When RbNbH2Cl8 (P-1) is calculated with r²SCAN+rVV10, the mean Bader charge (Rb) is 0.90 e, the mean Bader charge (Nb) is 2.47 e, the mean Bader charge (H) is 0.37 e and the mean Bader charge (Cl) is -0.51 e.
We ran HSE06 on Mg6SSe5 (C2/m) and found that its formation energy is -1.4 eV/atom.
We ran r2SCAN on Sc2RhIr (Fm-3m) and found that its colour CIELAB (L*) is 76, its colour CIELAB (a*) is 8, its colour CIELAB (b*) is 23 and its colour CIELAB (C*) is 24.
We ran PBEsol on RbIn2TlSe4 (P-6m2) (+2% biaxial strain in the (10-10) plane, other dimensions held) (remark: doubtful) and found that its static dielectric constant is 23.
We ran PBEsol on MoNi3 (P63/mmc) and found that its volume is 11 Å³/atom. When MoNi3 (Pmmn) is measured, the volume is 11.90 Å³/atom (diffraction).
We ran r2SCAN on Mg5Rh6Ga (Immm) and found that its mean Bader charge (Mg) is 1.59 e, its mean Bader charge (Rh) is -1.40 e and its mean Bader charge (Ga) is 0.47 e.
We ran r2SCAN on Ti2TaSn (Cmcm) and found that its net magnetic moment is 0.0 μB/atom.
When Mg3Si4O10F2 (Cc) (ion: Mn2+) is calculated with a hybrid's calculation of manganese's light (HSE06 ΔSCF on r²SCAN+U's structure, scaled to measurement), the energy of Mn²⁺'s emission is 1.79 eV.
When K2CaPbBr6 (Fm-3m) is calculated with MACE-MPA-0 (machine-learned potential), the formation energy is -1.7 eV/atom.
We ran r2SCAN on Ba2GaF8 (P-1) and found that its elastic constant (C44) is 30.6 GPa, its elastic constant (C55) is 34.5 GPa, its elastic constant (C66) is 25.0 GPa, its elastic constant (C14) is -3.5 GPa, its elastic constant (C15) is 3.0 GPa and its elastic constant (C16) is -8.0 GPa.
We ran CHGNet 0.3.0 (machine-learned potential) on Ca2LaNbO6 (R3) (at 16 GPa) and found that its volume is 13 Å³/atom.
When the 121Sb Mössbauer effect in Sc4SbP2 (Cmcm) is calculated with r2SCAN, the isomer shift against InSb (Sb) is 1.48 mm/s, the quadrupole coupling (Sb) is 4.49 mm/s, the field gradient Vzz (Sb) is -10.2 ×10²¹ V/m² and the field gradient's asymmetry (Sb) is 0.61.
When layered Li2MnO3 (C2/m) is calculated with r²SCAN+U shifted to the HSE06 gap, the refractive index at 589 nm (perpendicular to the ab plane) is 2.17, the refractive index at 589 nm (along b) is 2.33 and the refractive index at 589 nm (along a) is 2.34.
We ran r2SCAN on MgRh2Al (P4/mmm) and found that its shear modulus is 99.6 GPa, its Young's modulus is 251 GPa, its Poisson ratio is 0.26, its density is 7.74 g/cm³, its hydrostatic bulk modulus is 172 GPa and its universal anisotropy index is 0.01.
When Cr2(SO4)3 (R-3) is calculated with r²SCAN+U and HSE06, the static dielectric constant is 6.
We ran r²SCAN+rVV10 on K2Mg3SiAs4 (C222) and found that its formation energy is -0.7 eV/atom.
We ran G₀W₀@r²SCAN on Ba2CrMn2P2O2 (I4/mmm) (start: r²SCAN) and found that its band gap by G0W0 from r2SCAN is 1.12 eV, its least direct gap within one spin by G0W0 from r2SCAN is 1.14 eV, its splitting of the conduction edge between the spins by G0W0 from r2SCAN is 0.00 eV and its splitting of the valence edge between the spins by G0W0 from r2SCAN is 0.00 eV.
We ran r²SCAN+rVV10 on cubic HfN(100) on cubic V3Sb(100) and found that its work of separation is 3.10 J/m², its shortest distance across is 2.11 Å and its contact potential is -0.94 eV.
When CoRhTe4 (P21/c) is calculated with r2SCAN, the states at the Fermi level is 0.18 per eV per atom.
We ran PET-OMat-S (machine-learned potential) on a neutral P-on-As antisite in La6P3As2Bi (C2/m) (36-atom cell, from the pure elements) and found that its formation energy is 0.0 eV.
We ran r2SCAN on SrPtCu4 (P-6m2) and found that its volume is 16 Å³/atom.
We ran r²SCAN+rVV10 on HfP2S6 (R3) and found that its mean phonon frequency (Hf) is 115 cm-1, its mean phonon frequency (P) is 414 cm-1 and its mean phonon frequency (S) is 252 cm-1.
We ran r2SCAN on NaAc4AuO8 (Cmmm) and found that its electron density of states mass is 2.3 m_e, its effective density of conduction states at 300 K is 9e+19 per cm³, its distance to the next conduction band is 2.69 eV, its hole mass is 6.4 m_e, its hole density of states mass is 10 m_e and its effective density of valence states at 300 K is 8.1e+20 per cm³.
We ran r²SCAN with HSE06 band edges on a V3Pt/InGaP2(001) stack (remark: this method failed its lab check) and found that its electron barrier is 0.73 eV and its hole barrier is 1.00 eV.
When La3ONS2 (C2/m) is calculated with r2SCAN, the highest polar longitudinal frequency is 600 cm-1.
We ran r2SCAN on neutral antisite vanadium on the tantalum sublattice (next to 1 Hf, 3 Ta and 12 V) in HfTa3V8 (P3m1) (36-atom cell) and found that its mean outward shift of the defect site's first shell of neighbours is -0.020 Å and its largest shift of a host atom is 0.026 Å.
When SrCu2(BO3)2 (I4/mcm) is calculated with r2SCAN, the electrons per atom (filled shells, Cu 3d) is 9.2, the band centre from the valence band top (filled shells, Cu 3d) is -2.26 eV, the electrons per atom (filled shells, B 2p) is 1.0, the band centre from the valence band top (filled shells, B 2p) is -5.39 eV, the electrons per atom (filled shells, O 2p) is 5.0 and the band centre from the valence band top (filled shells, O 2p) is -3.95 eV.
When non-crystalline Ta-Ti-Zr (21 at.% Ti and 10 at.% Zr, balance Ta) is calculated with r2SCAN (remark: a learned potential made the glass; some cells are partly ordered; this method failed its lab check), the total thermal conductivity at 300 K is 5.56 W/(m K), the electronic thermal conductivity at 300 K is 5.09 W/(m K) and the vibrational thermal conductivity at 300 K is 0.47 W/(m K).
We ran r2SCAN on TaNb2P3 (Imm2) and found that its formation energy is -1.1 eV/atom.
When KYPo2 (R-3m) is calculated with r²SCAN+rVV10, the mean electron effective mass is 0.50 m_e.
When WTiPt2 (Cmmm) is calculated with r2SCAN, the transverse speed of sound in a polycrystal is 2.849 km/s and the elastic Debye temperature is 381.4 K.
When SrAgCuSe2 (C2/m) is calculated with r2SCAN, the mean Bader basin volume (Ag) is 19.7 Å³, the mean Bader basin volume (Sr) is 19.6 Å³, the mean Bader basin volume (Cu) is 15.4 Å³ and the mean Bader basin volume (Se) is 29.4 Å³.